GGA-PBEsol gives T′-phase La2CuO4 (-2% (001) biaxial strain) a volume of 13.6 Å³/atom. Measurements on unstrained La2CuO4 (Cmce) find a volume of 13.58 Å³/atom (diffraction).
r²SCAN predicts that Mn3Pd4Ga intermetallic in #139 has a volume of 14.7 Å³/atom.
GGA-PBEsol predicts that WAlS4 in Cmmm has a volume of 18.6 Å³/atom.
r²SCAN gives copper tantalum oxide (Cu3Ta7O19) in #176 a volume of 11.7 Å³/atom.
r²SCAN+rVV10 predicts that ordered W0.25Mo0.75Te2 in #44 (-1.5% (010) biaxial strain) has a volume of 25.1 Å³/atom.
optB88-vdW predicts that Ca4MgTe4S in #71 has a volume of 29.6 Å³/atom.
r²SCAN gives magnesium rhodium palladium antimonide (MgRhPdSb) in #129 a volume of 16.4 Å³/atom.
r²SCAN predicts that Zr3Ta2Ga3 intermetallic in #193 has a volume of 18.8 Å³/atom.
r²SCAN+U predicts that Ba2CaCuMn2F14 in C2/c has a volume of 13.7 Å³/atom.
r²SCAN+U gives VP4O12 in #15 a volume of 12.8 Å³/atom.
r²SCAN gives As4GeS8 in #216 (at 1.5 gigapascals) a volume of 21.9 Å³/atom.
r²SCAN+D3(BJ) predicts that hafnium palladium silicide (Hf2PdSi2) in #71 (at 4.5 gigapascals) has a volume of 15.9 Å³/atom.
r²SCAN predicts that magnesium indium tin sulfide (MgIn2SnS4) in #121 has a volume of 25.1 Å³/atom.
r²SCAN gives SrNi2Sn2 intermetallic in #70 a volume of 21.7 Å³/atom.
r²SCAN gives Ti5Mo intermetallic in #38 a volume of 16.8 Å³/atom.
r²SCAN gives Sr2ZnGe2Si in P63/mmc a volume of 24.5 Å³/atom.
r²SCAN+rVV10 gives AgSe3I in #53 a volume of 28.5 Å³/atom. Measurements on AgSe3I (Pmna) find a volume of 28.29 Å³/atom (diffraction).
r²SCAN+rVV10 gives sodium actinium scandium telluride (Na3AcSc2Te6) in #12 a volume of 31.1 Å³/atom.
r²SCAN+rVV10 gives C8H4F3NO3 in Pnma a volume of 10.4 Å³/atom.
SCAN+rVV10 predicts that MgAg2Al2 intermetallic in #12 (at 1.5 gigapascals) has a volume of 16.8 Å³/atom.
rVV10 gives Te4Sb3AsBr4 in #8 a volume of 33.4 Å³/atom.
PET-OMat-S (machine-learned potential) predicts that mercury sulfide (HgS) in #59 has a volume of 29.7 Å³/atom. In experiments on HgS (F-43m), the volume is 25.05 Å³/atom (diffraction).
r²SCAN+rVV10 gives Y3MgIn2 in P-3m1 a volume of 26.3 Å³/atom.
HSE gives scandium lead tantalum oxide (ScPb2TaO6) in #127 (-2% [100] uniaxial strain) a volume of 13.3 Å³/atom.
r²SCAN+rVV10 gives AgCuZnSnTe4 in #82 a volume of 29.8 Å³/atom.
r²SCAN gives calcium silver tin sulfide (CaAg2SnS4) in #23 a volume of 23.7 Å³/atom.
r²SCAN gives chromium titanium selenide (Cr4TiSe8) in #164 a volume of 20.8 Å³/atom.
GGA-PBEsol predicts that ordered PbSi0.25Ge0.75 in #160 has a volume of 29.4 Å³/atom.
r²SCAN+rVV10 gives Ho4Po3S4 in #12 a volume of 27.6 Å³/atom.
r²SCAN gives ordered Ta0.5Nb0.5Pd2 in #12 a volume of 15.6 Å³/atom.
r²SCAN gives sodium calcium iron nitride (NaCa2Fe2N3) in #9 a volume of 14.7 Å³/atom.
DFT-LDA gives hcp Rh in #194 (at 12 gigapascals) a volume of 12.8 Å³/atom. In experiments on Rh (Fm-3m) at ambient pressure, the volume is 13.75 Å³/atom (diffraction).